Computed values

Task: estimate the HSE result for ordered Ge0.375Si0.625 in R3m, #160 ([0001] axis strained uniaxially by -0.8%).
Answer: length of lattice vector a 3.912 Å, lattice parameter c 37.98 Å, density 3.547 g/cm3, nearest-neighbor distance averaged over all atoms 2.374 Å, minimum first-shell coordination distance d_min of Si 2.343 Å and maximum first-shell bond length around silicon 2.398 Å

Task: estimate the revPBE+D3 result for ScCo2 in Fd-3m, #227.
Answer: length of lattice vector a 6.781 Å
Experimentally, it has a = 6.928 Å (MgCu2 type).

Q: What does r²SCAN give for Ti3MoSi4 in Pm, #6 ((001) plane strained biaxially by -4.5%)?
A: The length of lattice vector a is 4.733 Å, the b is 3.488 Å, the lattice parameter c is 6.751 Å, the density is 5.244 g/cm3, the nearest-neighbor distance averaged over all atoms is 2.393 Å and the minimum first-shell coordination distance d_min of Ti is 2.450 Å.

Task: estimate the r²SCAN result for Ba5CrN5 in C2/m, #12.
Answer: length of lattice vector a 10.59 Å, b 11.73 Å and lattice parameter c 9.462 Å

Task: estimate the r²SCAN result for D019 Ti3Sn in P6_3/mmc, #194.
Answer: length of lattice vector a 5.888 Å, lattice parameter c 4.750 Å, density 6.108 g/cm3, nearest-neighbor distance averaged over all atoms 2.915 Å and min. internuclear distance 2.909 Å
Experiment gives it a = 5.916, c = 4.764 Å (hexagonal D0_19, literature value) and a density of 6 g/cm³.

Q: What does r2SCAN+D3(BJ) give for InGaTe2 in P3m1 (-1.2% biaxial strain in the (0001) plane)?
A: The length of lattice vector a is 4.138 Å, the lattice parameter c is 17.56 Å, the density is 5.608 g/cm3, the nearest-neighbor distance averaged over all atoms is 2.675 Å, the minimum first-shell coordination distance d_min of Te is 2.688 Å and the maximum first-shell bond length around tellurium is 2.804 Å.

Task: estimate the r²SCAN result for the point defect Se_Sb (next to 1 Ga and 3 In) in InGa2AsSb2 in P3m1, #156 (1-in-8 replacement).
Answer: length of lattice vector a 4.328 Å, lattice parameter c 10.65 Å, ⟨d⟩ from the doped site to its 4 NNs 2.703 Å and ΔV_atom/V_atom -0.446 %

Task: estimate the r²SCAN result for NbAs2 in C2/m, #12 ((100) plane strained biaxially by -1.5%).
Answer: length of lattice vector a 9.387 Å, b 3.367 Å, lattice parameter c 7.721 Å, density 7.538 g/cm3, nearest-neighbor distance averaged over all atoms 2.601 Å and minimum first-shell coordination distance d_min of As 2.444 Å
As measured, NbAs2 (C2/m) has a = 9.402, b = 3.395, c = 7.821 Å (powder X-ray diffraction, on the paper's own axes). As measured, unstrained NbAs2 (monoclinic, C2/m) has a density of 7.41 g/cm³.